Rb2CuVS4 (space group Fddd, No. 70), structure relaxed with r2SCAN+rVV10 / HLE17 / calculated band gap 1.4 eV
ScSbTe3 (space group Pnma, No. 62) / r2SCAN+rVV10 / calculated band gap 0.9 eV
CaZn13 (space group Fm-3c, No. 226) / r²SCAN / calculated band gap 0.0 eV
BaCeBS4 (space group P21/m) / HSE06 / calculated band gap 3.0 eV
TaCoGe (space group P4/nmm, No. 129) / PBEsol / calculated band gap 0.0 eV
Ni2CoIr3S8 (space group R-3m, No. 166) / r²SCAN / calculated band gap 0.0 eV
Ba2CePaO6 (space group Fm-3m, No. 225) / HSE06 / calculated band gap 2.3 eV
LiAlTe2 (lithium aluminum telluride) (space group P3m1, No. 156) / r²SCAN / calculated band gap 1.0 eV
NbMnRuSn (space group F-43m, No. 216) / r²SCAN / calculated band gap 0.0 eV
ScSbS3 (space group R3m, No. 160) / HSE06 / calculated band gap 1.7 eV
Ce3Au2Sb3 (space group P63/mmc) / HSE06 / calculated band gap 0.0 eV
EuScGe2O7 (space group C2, No. 5) / HSE06 / calculated band gap 3.5 eV
NiVSb2 (space group P6_3/mmc, No. 194) / PBEsol / calculated band gap 0.0 eV
ZrIn2Al (space group I4/mmm, No. 139) / PBEsol+SOC / calculated band gap 0.0 eV
CrAu3 (space group Pm-3m, No. 221), -2% (001) biaxial strain / PBEsol+DMFT / calculated band gap 0.0 eV
TiPt2CuAl2 (space group P2/m, No. 10) / HSE06 / calculated band gap 0.0 eV
CsLu2Br7 (space group Cmmm, No. 65) / LAK / calculated band gap 3.7 eV
MoNiPt2 (space group Pmmn, No. 59) / r²SCAN / calculated band gap 0.0 eV
SnGeS3 (space group P2_1/c, No. 14) / HSE06 / calculated band gap 2.2 eV [experiment: band gap = 2.23 eV]
A15 V3Al / r2SCAN+rVV10 / calculated band gap 0.0 eV [experiment: band gap = 0 eV (A15, a metal, no gap)]
Pb5(PO4)3Br (space group P6_3/m, No. 176) / HSE06 / calculated band gap 4.4 eV
LiPa5S8 (space group C2, No. 5) / HSE06 / calculated band gap 0.0 eV
Sn2ZrSeTe5 (space group P3m1, No. 156) / vdW-DF3-opt2 / calculated band gap 0.0 eV
LiTa2O4N (space group Cmcm) / HSE06 / calculated band gap 3.9 eV